Experiment gives HfGe2 (Cmcm) a volume of 18.03 Å³/atom (diffraction). Calculations on HfGe2 (Fddd) with DFT-r2SCAN yield a volume of 17.6 Å³ per atom.
Calculations on Ga<sub>2</sub>Sc<sub>5</sub>Ge<sub>2</sub> (Cmce, no. 64) with DFT-r2SCAN yield a unscreened plasma energy of free electrons of 2.20 eV, a least unscreened plasma energy over polarisations of 2.07 eV, a lowest plasmon of 15.22 eV, a plasmonic quality −ε1/ε2 at 633 nm of 0.02, a sunlight absorbed by an opaque piece of 47 % and a daylight through a 10 nm film of 35 %.
Calculations on In<sub>2</sub>RhRu (Fm-3m, no. 225) with DFT-r2SCAN yield a unscreened plasma energy of free electrons of 5.38 eV, a lowest plasmon of 12.63 eV, a sunlight absorbed by an opaque piece of 46 %, a daylight through a 10 nm film of 32 % and a mean interband ε2 from 800 to 2500 nm of 14.
With DFT-r2SCAN, we obtain for YMnRuGe2 (I-4m2) a bulk modulus of 126 GPa.
Calculations on n-type conduction in Pd<sub>3</sub>Ca<sub>2</sub>O<sub>8</sub> (R-3m, no. 166) with HSE06 + spin-orbit coupling yield a Seebeck coefficient at 900 K (doping 1e+18 per cm³) of -785 μV/K, a Seebeck coefficient at 900 K (doping 1e+19 per cm³) of -586 μV/K, a Seebeck coefficient at 900 K (doping 1e+20 per cm³) of -388 μV/K and a Seebeck coefficient at 900 K (doping 1e+21 per cm³) of -188 μV/K.
Calculations on ordered Hf<sub>1.5</sub>Zr<sub>0.5</sub>Pd (P4mm, no. 99) with DFT-r2SCAN yield a reflectance (450 nm) of 56 %, a reflectance (550 nm) of 59 %, a reflectance (633 nm) of 62 % and a reflectance (650 nm) of 61 %.
Calculations on Li2VO2(PO4) (Pna21) with DFT-r2SCAN yield an isochoric specific heat at 298 K of 0.877 J/(g K).
Calculations on n-type conduction in RuFeP<sub>4</sub> (P2/m, no. 10) with HSE06 + spin-orbit coupling yield a Seebeck coefficient at 900 K (doping 1e+18 per cm³) of -627 μV/K, a Seebeck coefficient at 900 K (doping 1e+19 per cm³) of -487 μV/K, a Seebeck coefficient at 900 K (doping 1e+20 per cm³) of -293 μV/K and a Seebeck coefficient at 900 K (doping 1e+21 per cm³) of -130 μV/K.
With r2SCAN+D4, we obtain for AcSiSe<sub>3</sub> (P2<sub>1</sub>/c, no. 14) a density of 5.95 g/cm³ and an energy above competing phases of -86 meV/atom.
With r2SCAN with hybrid band edges, we obtain for the gallium nitride/Al<sub>0.5</sub>Si<sub>0.5</sub>O<sub>1.5</sub>N<sub>0.17</sub> interface (remark: a learned potential made the glass) a hole barrier of 1.07 eV.
Calculations on O vacancy in Mg3ZnO4 (Pm-3m) (site 3d at 0.5 0 0) with r2SCAN with HSE06 band edges (remark: further charges may be stable) yield a transition level above valence band (+2/+1) of 1.96 eV, a transition level below conduction band (+2/+1) of 2.25 eV, a transition level above valence band (+1/0) of 2.52 eV and a transition level below conduction band (+1/0) of 1.69 eV.
With DFT-r2SCAN, we obtain for Zn<sub>3</sub>Be<sub>2</sub>Se<sub>4</sub>Te (Imm2, no. 44) a mean electron mass of 0.19 electron masses.
Calculations on Au<sub>7</sub>Ag<sub>2</sub>Ge<sub>2</sub> (Immm, no. 71) with DFT-r2SCAN yield a states at the Fermi level per eV per atom of its element (Ag 4d) of 0.045, a states at the Fermi level per eV per atom of its element (Au 5d) of 0.087, a states at the Fermi level per eV per atom of its element (Ge 4s) of 0.085 and a states at the Fermi level per eV per atom of its element (Ge 4p) of 0.43.
With DFT-HSE06, we obtain for the (111) surface of Ag2CuVTe4 (P-42m) (ending in V over Te, from the bulk band edges) a surface ionization energy of 4.47 eV.
Calculations on HgSb<sub>2</sub>SeSCl<sub>2</sub> (Cm, no. 8) (-2% (100) biaxial strain) with PBEsol+D3 yield a computed smallest direct gap of 1.143 eV.
Calculations on Sc8Ni2Pt (C2/m) with DFT-r2SCAN yield a field gradient Vzz (Ni) of -2.52 ×10²¹ V/m², a field gradient's asymmetry (Ni) of 0.08, a quadrupole coupling size (Ni) of 9.85 MHz and a highest NQR line (Ni) of 4.93 MHz.
With DFT-r2SCAN, we obtain for Zn<sub>3</sub>NiTi<sub>12</sub> (P4/mmm, no. 123) a plasma frequency of 1.82 eV, a rms Fermi velocity of 1.45 ×10⁵ m/s, a resistivity times mean free path of 24.4 ×10⁻¹⁶ Ω m², a lowest plasma frequency of 1.70 eV, a highest plasma frequency of 1.87 eV and a resistivity times mean free path along best axis of 23.1 ×10⁻¹⁶ Ω m².
With DFT-r2SCAN, we obtain for Mg<sub>5</sub>Sc<sub>3</sub> (Cmmm, no. 65) a nearest neighbours (Sc–Mg) of 3.08 Å and a nearest neighbours (Mg–Mg) of 3.11 Å.
With PBEsol+SOC, we obtain for IrRhZnGa (F-43m) a density of states within about 0.4 eV of the Fermi level of 0.309 states/eV per atom.
With HSE06 + spin-orbit coupling, we obtain for In0.1875Al0.8125P/In0.375Al0.625P on GaAs0.875P0.125(001) an electron barrier from the first layer into the second of 0.158 eV, a hole barrier from the first layer into the second of -0.060 eV, a computed first layer's gap of 2.089 eV and a computed second layer's gap of 2.187 eV.
With DFT (LDA), we obtain for NiCu<sub>3</sub>Se<sub>4</sub> (P-43m, no. 215) (remark: doubtful: it includes the strain energy of another functional's geometry) an energy of formation of -0.08 eV per atom.
Calculations on WSe<sub>2</sub> (C2/m, no. 12) with r2SCAN+rVV10 yield a field gradient Vzz (W) of 13.4 ×10²¹ V/m² and a field gradient's asymmetry (W) of 1.
With r2SCAN+D3(BJ), we obtain for Mo<sub>2</sub>PtReS<sub>8</sub> (P-6m2, no. 187) (remark: without LO-TO splitting) a top optical phonon of 458 cm⁻¹.
Calculations on ScRhGaAl4 (P4/mmm) with DFT-r2SCAN yield an interband ε2 (0.5 eV) of 25, an interband ε2 (0.75 eV) of 20, an interband ε2 (1 eV) of 17, an interband ε2 (1.25 eV) of 17, an interband ε2 (1.5 eV) of 19 and an interband ε2 (2 eV) of 21.